Compound	Symmetry	Case	Method	Atomic volume [Å³ per atom]	expt.
Ba2OTe	#129	-	r2SCAN+rVV10	31.7	volume = 31.49 Å³/atom (200 K, diffraction)
BeP2	P21/c	-	HSE06 hybrid DFT	16.1	-
Li(NH3)2Cl	#15	-	r2SCAN+rVV10	10.4	-
HfZr5Si4	#83	-	r2SCAN meta-GGA	18.6	-
CsZnSbTe3	#63	-	r2SCAN+rVV10	35.2	-
LiPbBrCl2	Cmcm	-	r2SCAN+rVV10	25.6	-
C4N5Se3	#2	(001) biaxial strain, ε = +1%	rVV10	14.8	-
KGeO(AsO4)	#64	-	r2SCAN meta-GGA	12.2	-